DFT (r2SCAN) run on ZrMn5Ga7 (Imm2) finished: (ρλ)_max (worst transport axis) = 42.8 ×10⁻¹⁶ Ω m²
r²SCAN+rVV10 run on Cs3ScAs2 (Ibam) finished: shortest Sc–As distance = 2.69 Å, minimum Cs–Cs interatomic distance = 3.56 Å, shortest Cs–As distance = 3.59 Å
DFT (r2SCAN) run on LiSr4B3N6 (Im-3m) finished: shear modulus of elasticity = 42.8 GPa, elastic modulus (E) = 109 GPa, transverse contraction ratio = 0.27, mass density = 3.81 g/cm3, bulk modulus of elasticity = 79.4 GPa, elastic anisotropy index Aᵁ = 0.00 [lab value: density 3.797 g/cm³ (cubic, X-ray density)]
r²SCAN shifted to the HSE06 gap run on CuCNH2S2 (P212121) finished: refractive index at 589 nm for light polarized along a = 2.69, refractive index along the b axis at 589 nm = 2.14, refractive index along the c axis at 589 nm = 2.49
DFT (r2SCAN) run on V7Ga (I4/mmm) finished: free-carrier plasma energy without interband screening = 3.01 eV, lowest principal unscreened plasma frequency = 2.36 eV, lowest plasmon excitation energy = 20.06 eV, plasmonic FOM (−Re ε/Im ε) at 633 nm = 0.00, solar absorptance of an opaque sample = 39 %, luminous transmittance T_lum for a 10 nm thin film = 22 %
PBE0 run on barium chromate(V) (Ba3Cr2O8) (R-3m) finished: atomic volume = 15.7 Å3/atom [lab value: volume 15.68 Å³/atom (296 K, diffraction)]
r²SCAN+rVV10 run on VW3Se8 (P-6m2), at T = 600 K finished: third-order anharmonic force in classically sampled thermal configurations as a percent of the harmonic force = 18, percentage of the inverse lifetime of heat-carrying phonons due to four-phonon collisions = 5, percentage contribution of tunneling to thermal conductivity = 0.00
hybrid DFT (HSE06) run on zinc-blende InP (F-43m), P on In's site next to a vacancy of In (remark: P_In–v_In can rearrange into a lower defect; shallow levels aren't counted) finished: minimum stable charge = -1 e
hybrid DFT (HSE06) run on Sc_Ti at the Ti5Si3(10-11)/Si(001) interface, 1.69 x 10^14 cm^-2 (remark: the contact is strongly strained; an idealized interface; the same calculation in r2SCAN failed its lab check) finished: segregation energy E_seg from the Ti5Si3 interior = -0.73 eV
vdW-DF2 run on AlSiO3 (P-31m), (0001) in-plane biaxial strain of +1.5%, no out-of-plane cell relaxation finished: hole effective mass (harmonic mean over directions) = 0.925 m₀, elastic strain energy = 6.290 meV atom⁻¹, mean biaxial stress (tension positive) = 5.504 GPa
r²SCAN+rVV10 run on (10-2)-oriented In3BiTe surface (P21/m) (remark: perhaps lowered by a distortion) finished: surface energy σ = 0.35 J/m²
DFT (PBEsol) run on TbRuGa3 (Pm-3m), neutral interstitial O atom, relative to the pure elements, supercell of 30 atoms finished: energy of formation = -2.49 eV
DFT (PBEsol) run on (11-20)-oriented PdAg5Sn2 surface (P3m1), 7.7 Å slab (remark: doubtful) finished: DOS within ~0.2 eV of EF = 0.368 states/eV per atom
hybrid DFT (HSE06) run on ordered CdSe0.25S0.75 (R3m), F incorporated on the Se sublattice finished: (0/+1) level relative to the valence band maximum = 1.69 eV, (0/+1) level's depth below the conduction band minimum = 0.02 eV
hybrid DFT (HSE06) run on amorphous Ta28.57O71.43, vanadium incorporated on the Ta site, site-averaged (remark: this method missed its lab check; a learned potential made the glass) finished: vertical level position in the gap measured from EV, charge change -1 to -2 = 4.51 eV, E_CBM − ε_vert(-1→-2) = 0.37 eV, vertical level position in the gap measured from EV, charge change -2 to -1 = 2.15 eV, E_CBM − ε_vert(-2→-1) = 2.74 eV, vertical level position in the gap measured from EV, charge change -3 to -2 = 3.91 eV, E_CBM − ε_vert(-3→-2) = 0.98 eV
DFT (PBEsol) run on ZrNbPd12Sb2 (I4/mmm) finished: formation energy = -0.51 eV per atom
r²SCAN + SOC run on C14H10CdN6S2 (P-1), electron carriers finished: S (300 K, doping 1e+18 cm⁻³) = -664 μV/K, S (300 K, doping 1e+19 cm⁻³) = -465 μV/K, S (300 K, doping 1e+20 cm⁻³) = -268 μV/K, S (300 K, doping 1e+21 cm⁻³) = -74 μV/K
MN15 run on NaAgYInI6 (R3), +2% biaxial strain in the (0001) plane finished: computed E_gap = 4.66 eV
DFT (r2SCAN) run on RbSm2CuS4 (Cmcm) finished: hole effective mass along [100] = 0.69 m₀, mh* along c = 2.2 m₀, hole eff. mass (b direction) = 6.6 m₀
DFT (r2SCAN) run on L21 Co2CrGe finished: density of states at the Fermi energy = 0.49 per eV per atom
CHGNet 0.3.0 (machine-learned potential) run on niobium gallium carbide MAX phase (P63/mmc) (remark: without LO-TO splitting) finished: highest optical phonon frequency at Γ = 320 1/cm
hybrid DFT (HSE06) run on Al2Zr3P8O24F10 (P-1) finished: computed E_gap = 6.31 eV
DFT (LDA) run on ordered Ge0.75Si0.25 (P21/m), (001) in-plane biaxial strain of +1% finished: elastic strain energy = 2.403 meV atom⁻¹, mean biaxial stress (tension positive) = 1.796 GPa
r²SCAN+rVV10 run on MnIrBr6 (C2/m) finished: κ-weighted median phonon MFP (r2SCAN, BTE, 300 K) = 30.6 nm, four-phonon scattering rate of heat-carrying phonons normalized to their total rate at 300 K (Boltzmann equation, r2SCAN functional) = 18.0 %
DFT (r2SCAN) run on BiGaTi2S6 (P21/m) finished: bulk/shear modulus ratio = 1.68, longitudinal elastic wave velocity (vl) = 4.21 km/s, S-wave velocity VS = 2.43 km/s, Debye velocity = 2.69 km/s, Debye temperature (ΘD) = 288 K, minimum phonon thermal conductivity = 0.65 W/(m·K)
DD-RSH-CAM run on SrCaMgSbAs (Cmc21), Li incorporated on the Sr sublattice finished: (-1/0) level relative to the valence band maximum = 0.05 eV, (-1/0) level's depth below the conduction band minimum = 1.65 eV
DFT (r2SCAN) run on Ba3CaPd (Pm-3m) finished: imaginary dielectric function ε2 (interband only) at 3 eV = 4.9, imaginary dielectric function ε2 (interband only) at 5 eV = 2.9
r²SCAN+rVV10 run on amorphous Si73C20H7 (at.%, mass density 2.501 g cm⁻³) (remark: a learned potential made the glass) finished: elastic modulus (E) = 154 GPa, average bond length = 2.168 Å, energy of formation from the elements = 0.223 eV per atom, P = -0.034 GPa
r²SCAN+U run on BaNiCo3O8 (R-3m) finished: elastic modulus c11 = 201 GPa, elastic modulus c12 = 38.6 GPa, elastic modulus c13 = 16.8 GPa, elastic modulus c33 = 136 GPa, elastic modulus c44 = 17.4 GPa, elastic modulus c14 = -5.2 GPa
HSE12 run on VNi (Pm-3m) finished: net magnetization = 1.50 Bohr magnetons per atom
DFT (r2SCAN) run on K3Tl3PtO8 (R-3m) finished: computed direct gap Eg^dir = 1.46 eV, computed energy gap including spin-orbit interaction = 1.24 eV
DFT (PBEsol) run on InGaAsSb (Cm), (010) surface, 6.5 Å film finished: surface ionization potential = 4.81 eV